Simulation summary

Formula, Space group, System, expt., Method, Remark, Result
Ni6GeSb, P4/mmm, -, -, r²SCAN, -, formation enthalpy -0.16 eV atom⁻¹
AuF4, Fdd2, -, -, r²SCAN, -, energy separation to the next valence band of the same spin 0.09 eV
Dy2SnS5, Pbam, -, -, r²SCAN, -, Dy 5d orbital occupancy per atom 1.8; Sn 5s orbital occupancy per atom 1.2; occupied Sn 5s band centre relative to the VBM -8.21 eV; Sn 5p orbital occupancy per atom 2.0; S 3p orbital occupancy per atom 4.7; occupied S 3p band centre relative to the VBM -2.64 eV
La2O2(O2), Immm, -, -, r²SCAN, -, theoretical band-gap energy 3.40 eV
LaPd2GeP, I4mm, -, -, r²SCAN, -, compression modulus 122 GPa
Ce2Ta2O7Cl2, C2/m, -, -, r2SCAN+U, -, theoretical minimum direct energy gap 1.15 eV; theoretical band gap with SOC 1.07 eV
NpSeBr9, P21/m, -, -, r2SCAN+rVV10, -, formation enthalpy -0.78 eV atom⁻¹
TiIrO4, Cmmm, -, -, r²SCAN, -, Ti 3d partial density of states at the Fermi level per eV per Ti atom 0.17; Ir 5d partial density of states at the Fermi level per eV per Ir atom 1.19; O 2p partial density of states at the Fermi level per eV per O atom 0.22
WReSSe3, Pmn21, "sheet, 1 layer", -, r2SCAN+D3(BJ), "doubtful: the cells may differ in a second way, such as a distortion that only some of them made, so their differences needn't come from the stated change", cleaving energy 0.47 J/m^2
BiSc(PO4)2, P-3m1, -, -, r²SCAN, -, compression modulus 125 GPa
HgBeS2, I-42d, Ni atom occupying a Hg lattice site, -, HSE06, -, E(0/−) - E_VBM 1.91 eV; E_CBM - E(0/−) 0.58 eV
TaNbV3, Cm, -, -, SevenNet-0 (machine-learned potential), -, lowest zone-centre optic mode frequency (negative when imaginary) 94.20 cm⁻¹
BaTaSbS6, P312, -, -, r2SCAN+rVV10, -, theoretical band-gap energy 0.50 eV
NbS2H, -, "sheet, two layers, parallel, S over S", -, HSE06+D3, -, conduction band minimum below the vacuum level 4.04 eV
Rb4GaBr7, C2, -, -, r2SCAN+rVV10, -, me* (DOS) 1.1 m_0; effective density of states at the conduction band edge at 300 K 3e+19 cm⁻³; energy separation to the next conduction band 1.74 eV; effective mass (holes) 19 m_0; hole DOS mass mdh 12 m_0; Nv at 300 K 1.1e+21 cm⁻³
Sr3NiOs2O9, P-3m1, -, -, r2SCAN+U, -, energy above hull (E_hull) 0.0 meV/atom; mass density 7.62 g/cm³; formation enthalpy with spin-orbit coupling -2.174 eV atom⁻¹
ZnFeP2O7, P-1, -, -, HSE06, -, theoretical band-gap energy 4.11 eV
Nb2MoO6, C2/m, -, -, r2SCAN+U shifted to the HSE06 gap, -, "refractive index for 589 nm light polarised at an angle of 3° to the b-axis 2.22; refractive index (589 nm, 22° from c) 2.68; n (λ = 589 nm, E at 36° to a) 3.12"
Fm-3m Al(111) on F-43m GaSb(110), -, -, -, r2SCAN+rVV10, this method failed a lab check: work of separation, work of separation per unit area 0.88 J/m^2
HfS3(10-1) surface, P21/m, "outermost layer S, subsurface 2 S", -, r2SCAN+rVV10, -, surface formation energy 0.41 J/m^2
YRhCuAu, Pmmm, -, -, r²SCAN, -, "Drude plasma energy ħΩ_p 3.45 eV; rms Fermi velocity ⟨v_F²⟩^(1/2) 8.30 ×10⁵ m/s; ρ0 × λ 35.9 ×10⁻¹⁶ Ω m²; ħω_p,min 3.32 eV; maximum plasma frequency 3.55 eV; ρλ product along the best axis 33.9 ×10⁻¹⁶ Ω m²"
I41/amd TbAsO4(110)/P-31m CaSb2O6(11-20), -, -, -, r2SCAN+rVV10, -, work of separation per unit area 1.32 J/m^2; minimum interfacial distance 2.08 angstrom; interfacial dipole energy 0.665 eV
RbKSiTe2Se, C2/m, -, -, r2SCAN+rVV10, -, Rb 4p orbital occupancy per atom 6.0; occupied Rb 4p band centre relative to the VBM -10.97 eV; K 3p orbital occupancy per atom 6.0; occupied K 3p band centre relative to the VBM -13.73 eV; Si 3p orbital occupancy per atom 2.4; Te 5s orbital occupancy per atom 1.8
Tl2Ti2O5, C2/m, -, -, r²SCAN, -, energy above hull (E_hull) 38 meV/atom; atomization energy per atom 5.54 eV atom⁻¹; mass density 6.65 g/cm³; formation enthalpy with spin-orbit coupling -2.423 eV atom⁻¹
CaAgAu, Imm2, -, -, r²SCAN, -, N(EF) with SOC 0.32 per eV per atom
BaPbSn, P3m1, -, -, r²SCAN, -, mean Bader basin volume V_Bader of Ba 30.8 Å^3; mean Bader basin volume V_Bader of Pb 40.3 Å^3; mean Bader basin volume V_Bader of Sn 40.1 Å^3
α-La2S3, -, "O atom occupying a S lattice site, site 4c at 0.01 0.25 0.39", -, r2SCAN+rVV10 with HSE06 band edges, -, "ZPL of the conduction-band-to-defect transition (initial charge state +1) 1.47 eV; relaxation energy for electron capture in charge state +1 0.74 eV; average phonon energy for electron capture in charge state +1 32 meV; Huang–Rhys factor S (lower bound, electron capture, q = +1) 23.5; classical barrier for nonradiative electron capture in the +1 charge state 0.18 eV; Eem (radiative e⁻ capture, initial charge +1) 0.72 eV"
MnGaO3, Cmcm, -, -, r2SCAN+U, -, pressure derivative of the band gap -4.9 meV/GPa; theoretical band gap volume deformation potential 0.90 eV; theoretical slope of the minimum direct gap vs. ln(V/V0) 0.90 eV; volume scaling exponent of the magnetic moment 0.24; bulk modulus of elasticity 184 GPa
KCr3Se3, P63/m, at 300 K, -, r²SCAN, -, κ_lat (a axis) 0.48 W/(m K); phonon thermal conductivity along b 0.48 W/(m K); phonon thermal conductivity parallel to c 5.5 W/(m K)
Ca3SnTe4, P4/mmm, electrons, -, HSE06 with spin–orbit coupling, -, "S (900 K, doping 1e+18 cm⁻³) -504 μV/K; S (900 K, doping 1e+19 cm⁻³) -365 μV/K; S (900 K, doping 1e+20 cm⁻³) -193 μV/K; S (900 K, doping 1e+21 cm⁻³) -65 μV/K"
CsRb4CuSb2, R-3m, -, -, r²SCAN, -, r2SCAN-calculated gap in the absence of spin-orbit effects 1.36 eV
BiSBr, P21/m, -, "BiSBr (Pnma): smallest direct gap = 1.97 eV (nanostructure, diffuse reflectance)", rVV10, -, theoretical smallest valence-to-conduction band gap at the same k-point 1.454 eV